{"compound": "KAcS2", "space_group": "I41/amd, #141", "method": "HSE06", "calculated E_gap [eV]": 3.50}
{"compound": "Mg(ClO4)2·2H2O", "space_group": "C2/m, #12", "method": "HSE06", "calculated E_gap [eV]": 7.83}
{"compound": "ZrFe2In", "space_group": "P4/mmm, #123", "method": "PBEsol+DMFT", "calculated E_gap [eV]": 0.00}
{"compound": "1T-vanadium(II) chloride", "method": "vdW-DF2", "calculated E_gap [eV]": 1.63}
{"compound": "AlCO2N", "space_group": "C2/c", "method": "HSE06", "calculated E_gap [eV]": 3.16}
{"compound": "Mg3Pt2ZnSi2", "space_group": "P3m1, #156", "method": "WC", "calculated E_gap [eV]": 0.00}
{"compound": "LiCu3S2", "space_group": "Ibam, #72", "method": "HSE06", "calculated E_gap [eV]": 2.15}
{"compound": "MgLuYAl", "space_group": "F-43m", "system": "on the lattice of MgLaYAl", "method": "N12-SX", "calculated E_gap [eV]": 0.00}
{"compound": "WTiO4", "system": "(110) film, ~7 Å thick ({100} of the parent tetragonal lattice), outermost O replaced by Te", "method": "r²SCAN", "calculated E_gap [eV]": 0.00}
{"compound": "beta-gallium nitride", "system": "at 12 GPa", "expt.": "GaN (cubic, F-43m) at ambient pressure: band gap 3.23 eV (300 K)", "method": "HSE06", "calculated E_gap [eV]": 3.41}
{"compound": "SrMg5As4", "space_group": "P-3m1", "system": "on the lattice of SrMg5P4", "method": "LDA", "calculated E_gap [eV]": 0.87}
{"compound": "monoclinic nitrogen dioxide", "space_group": "P21/c, #14", "system": "at 4 GPa", "method": "HSE06+D3", "calculated E_gap [eV]": 4.12}
{"compound": "Cs2H2F", "space_group": "C2/m, #12", "method": "r2SCAN+rVV10", "calculated E_gap [eV]": 2.55}
{"compound": "L12 VPd3", "system": "biaxial ε_∥ = -1%, (001) plane", "method": "r2SCAN-L", "calculated E_gap [eV]": 0.00}
{"compound": "CsVN2", "space_group": "Cmce", "method": "HSE06", "calculated E_gap [eV]": 1.85}
{"compound": "Na2Au2Zn", "space_group": "I4/mmm", "method": "GGA-PBEsol", "calculated E_gap [eV]": 0.00}
{"compound": "CdZn3Se3Te", "space_group": "P3m1, #156", "method": "HISS", "calculated E_gap [eV]": 1.08}
{"compound": "La2Zr2O7", "space_group": "Fd-3m", "system": "+2.4% biaxial strain in the (111) plane", "method": "RS-DDH", "calculated E_gap [eV]": 6.12}
{"compound": "Mg4In5Ga", "space_group": "P4/mmm", "method": "HSE06", "calculated E_gap [eV]": 0.00}
{"compound": "β″-Mg5Si6", "system": "spin polarisation off", "method": "r²SCAN", "calculated E_gap [eV]": 0.00}
{"compound": "Na3Cd2PaS6", "space_group": "C2/m, #12", "method": "HSE06", "calculated E_gap [eV]": 3.01}
{"compound": "La5Pt2O12", "space_group": "C2/m, #12", "method": "HSE06", "calculated E_gap [eV]": 0.51}
{"compound": "tetragonal yttrium oxyfluoride", "expt.": "YOF (R-3m): band gap 7.2 eV (powder)", "method": "GW (G0W0 from r2SCAN)", "calculated E_gap [eV]": 7.35}
{"compound": "Ce2O2Cl5", "space_group": "Cmmm, #65", "system": "biaxial ε_∥ = -0.75%, (010) plane", "method": "HSE06", "calculated E_gap [eV]": 0.00}
{"compound": "HfTaVO6", "space_group": "P42nm, #102", "method": "r2SCAN+U", "calculated E_gap [eV]": 1.52}
{"compound": "Ti2Fe3Al", "space_group": "P4/mmm, #123", "system": "[001] axis strained uniaxially by +3%", "method": "HSE06", "calculated E_gap [eV]": 0.00}
{"compound": "LaRuIrGa2", "space_group": "I-4m2, #119", "method": "r²SCAN", "calculated E_gap [eV]": 0.00}
{"compound": "LiCuHfBr6", "space_group": "R3, #146", "method": "DD-PBE0", "calculated E_gap [eV]": 4.02}
{"compound": "Ra2AcIrO6", "space_group": "C2/m, #12", "method": "HSE06", "calculated E_gap [eV]": 1.11}
{"compound": "Hf2SnS4Te2", "space_group": "P3m1, #156", "system": "biaxial ε_∥ = -0.8%, (0001) plane", "method": "LDA", "calculated E_gap [eV]": 0.00}
{"compound": "Cr2Si2O7", "space_group": "C2/m, #12", "method": "HSE06", "calculated E_gap [eV]": 4.65}
{"compound": "BaPd2P2", "space_group": "P4/mmm, #123", "method": "HSE06", "calculated E_gap [eV]": 0.00}